| formula | symmetry | case | method | remark | result | experimental value |
|---|---|---|---|---|---|---|
| Ca9B2C4Cl8 | Cmcm | - | HSE06 | - | calculated electronic band gap 2.15 eV | - |
| ZnGeN$_{2}$ (010) with a ScPt (110) overlayer | - | - | r2SCAN+rVV10 with HSE06 band edges | this method failed a lab check: a barrier's change between two metals on one substrate | electron barrier height 1.43 eV; hole barrier height 1.83 eV | - |
| tristrontium dibismuthide | R$\bar{3}$, #148 | holes | r2SCAN + SOC | The undoped crystal's own electrons and holes change the coefficient by 10 μV/K or more up to 10¹⁸ per cm³ at 300 K, up to 10¹⁹ at 600 K and up to 10¹⁹ at 900 K, and the second set's often at heavier doping and lower temperature too. Those values hang on the gap, and on giving electrons and holes the same relaxation time. r2SCAN usually makes a gap too narrow. HSE06 gives these bands a gap of 0.25 eV | Seebeck coefficient at 600 K and a carrier concentration of 1e+18 cm⁻³ 110 μV/K; Seebeck coefficient at 600 K and a carrier concentration of 1e+19 cm⁻³ 201 μV/K; Seebeck coefficient at 600 K and a carrier concentration of 1e+20 cm⁻³ 91 μV/K | - |
| Dy3Si3O10F | P21/c | - | r2SCAN | - | average Bader volume per Dy atom 13.3 Å^3; average Bader volume per Si atom 2.8 Å^3; average Bader volume per O atom 14.9 Å^3; average Bader volume per F atom 12.8 Å^3 | - |
| cubic perovskite lanthanum scandate | - | - | revTPSS | - | mean atomic volume 13.4 Å^3/atom | LaScO3 (Pnma): volume = 13.31 Å³/atom (diffraction) |
| Ba$_{3}$Sc$_{2}$HfO$_{9}$ | P$\bar{3}$m1, #164 | (0001) plane strained biaxially by -0.5% | PBEsol | - | mean atomic volume 14.2 Å^3/atom | - |
| PdSeBr | C2/m, #12 | with the lattice vectors of PdSBr | TASK | doubtful | harmonic average of the effective mass of holes over crystal directions 1.333 m_e | - |
| Ni$_{2}$Pd$_{9}$Pt | P4/mmm, #123 | - | r2SCAN | - | net spin moment 0.47 μB per atom | - |
| LiBeAs | P4/nmm, #129 | temp. 300 K | r2SCAN | - | median free path ℓ of the phonons that carry heat 18 nm; median group velocity of heat-carrying phonons 3.2 km/s; median lifetime of heat-carrying phonons 5.9 ps | - |
| Co(OH)Cl | P63mc | - | HSE06 | - | calculated minimum vertical gap between the valence and conduction bands 4.56 eV | - |
| CoCuSb | P4/nmm | - | r2SCAN | - | Co 3d orbital occupancy per atom 7.9; DOS-weighted average of E − E$_{F}$ over occupied Co 3d states -2.25 eV; Cu 3d orbital occupancy per atom 9.7; DOS-weighted average of E − E$_{F}$ over occupied Cu 3d states -3.14 eV; Sb 5s orbital occupancy per atom 1.7; DOS-weighted average of E − E$_{F}$ over occupied Sb 5s states -9.86 eV | - |
| AlRhO3 | R3c | temperature: 300 | HSE06 | - | c-axis κ$_{l}$ at T = 300 K obtained by solving the BTE at the HSE06 level 40.53 W m⁻¹ K⁻¹ | - |
| CaNiGe$_{2}$ | Cmcm, #63 | - | r2SCAN | - | shear modulus μ 42.4 GPa; E 109 GPa; Poisson ratio 0.29; density 5.56 g/cm^3; bulk modulus 83.3 GPa; universal anisotropy index A^U 0.31 | - |
| AlSi$_{2}$P | R3m, #160 | - | HSE06 | - | calculated electronic band gap 1.40 eV | - |
| CaY$_{2}$Au$_{2}$ | P4/mbm, #127 | - | r2SCAN | - | ρλ figure of merit along the worst transport axis 20.0 ×10⁻¹⁶ Ω m² | - |
| IGZO | P2/m, #10 | (V$_\text{Zn}$–Si$_\text{Ga}$) defect complex, long-range-ordered alloy | HSE06 | the host may rearrange around Si_Ga–v_Zn(+2); a lower state of Si_Ga–v_Zn(+2) may be missing; shallow levels aren't counted | max. stable charge state 2 e | - |
| YSc$_{2}$In$_{9}$ | P4/mmm, #123 | - | r2SCAN | metallic, and in good metals electrons carry most of the heat | bulk modulus divided by modulus of rigidity 2.43; longitudinal sound velocity 3.68 km/s; transverse speed of sound 1.89 km/s; average elastic wave velocity v$_{m}$ 2.12 km/s; Θ$_{D}$ 221 K; minimum lattice thermal conductivity 0.51 W m⁻¹ K⁻¹ | - |
| V6Sn2C | P-62m | - | r2SCAN | - | average Bader volume per V atom 11.9 Å^3; average Bader volume per Sn atom 23.8 Å^3; average Bader volume per C atom 11.0 Å^3 | - |
| CdFeSn(PO4)3 | R3c | - | r2SCAN+U | - | hull distance 0.0 meV/atom; density 4.06 g/cm^3; formation enthalpy with spin-orbit coupling -2.233 eV/atom | - |
| AgHg$_{2}$InS$_{4}$ | I$\bar{4}$2m, #121 | negative charge carriers (e⁻) | r2SCAN + SOC | The undoped crystal's own electrons and holes change the coefficient by 10 μV/K or more up to 10¹⁸ per cm³ at 600 K and up to 10¹⁹ at 900 K, and the second set's often at heavier doping and lower temperature too. Those values hang on the gap, and on giving electrons and holes the same relaxation time. r2SCAN usually makes a gap too narrow. HSE06 gives these bands a gap of 0.90 eV | Seebeck coefficient at 900 K and a carrier concentration of 1e+18 cm⁻³ -128 μV/K; Seebeck coefficient at 900 K and a carrier concentration of 1e+19 cm⁻³ -134 μV/K | - |
| Ba$_{2}$CaAl$_{2}$P$_{4}$ | C2/m, #12 | - | r2SCAN+rVV10 | - | B$_{0}$ 52 GPa | - |
| Sn$_{3}$Ta$_{4}$O$_{13}$ | R3m, #160 | - | r2SCAN | - | density 7.18 g/cm^3; formation energy with respect to competing phases 2 meV/atom; E$_{coh}$ 6.50 eV/atom | - |
| Na$_{2}$Ba$_{3}$Cr$_{4}$F$_{20}$ | P2$_{1}$/c, #14 | - | r2SCAN+U shifted to the HSE06 gap | - | refractive index for 589 nm light polarised at an angle of 11° to the a-axis 1.52; refractive index at 589 nm at 26° to the c axis 1.52; RI at 589 nm (along b) 1.53 | - |
| FrSr2F5 | I4/mmm | - | r2SCAN+SOC | doubtful | harmonic average of the effective mass of holes over crystal directions 3.061 m_e | - |
| AgAlTi$_{2}$O$_{6}$ | R$\bar{3}$, #148 | - | r2SCAN | - | density 4.95 g/cm^3; formation energy with respect to competing phases 89 meV/atom; E$_{coh}$ 6.07 eV/atom | - |
| NaY$_{2}$PaS$_{6}$ | R3, #146 | - | HSE06 | - | calculated minimum vertical gap between the valence and conduction bands 3.35 eV; calculated E$_{gap}$ with SO coupling 3.20 eV; calculated lowest direct bandgap including spin-orbit interaction 3.23 eV | - |
| Cu1 Mg1 O2 | Cmme, #67 | uniaxial strain ε = +1.5% along [010] | r2SCAN | - | mean transverse strain ε$_{trans}$ -0.599 % | - |
| Mg$_{3}$Ir$_{2}$RhSi$_{3}$ | P$\bar{6}$2m, #189 | - | PBEsol | - | electronic DOS in a window of about ±0.2 eV centered on the Fermi energy 0.449 states/eV per atom; G$_{VRH}$ 63.77 GPa; Hill-averaged Young's modulus 167.6 GPa; stiffness matrix element C11 268.1 GPa; stiffness matrix element C12 138.7 GPa; stiffness matrix element C13 115.9 GPa | - |
| C10H13N3O7 | P21 | - | r2SCAN+rVV10 | - | hull distance 411 meV/atom; E$_{coh}$ 4.59 eV/atom; density 1.50 g/cm^3 | - |
| P21/m Bi2In4S9(101) on P21/m In6S7(101) | - | - | r2SCAN+rVV10 with HSE06 band edges | - | valence band offset (Bi$_{2}$In$_{4}$S$_{9}$ relative to In$_{6}$S$_{7}$) -1.21 eV | - |
| KSrCO$_{3}$F | P$\bar{6}$m2, #187 | (0001) plane strained biaxially by -3% | LDA | - | mean atomic volume 14.1 Å^3/atom | unstrained KSrCO3F (P-6m2): volume = 16.07 Å³/atom (293 K, diffraction) |
| (112)-oriented HfVSi surface | P4/nmm, #129 | - | r2SCAN | - | γ$_{surf}$ 2.56 J m⁻² | - |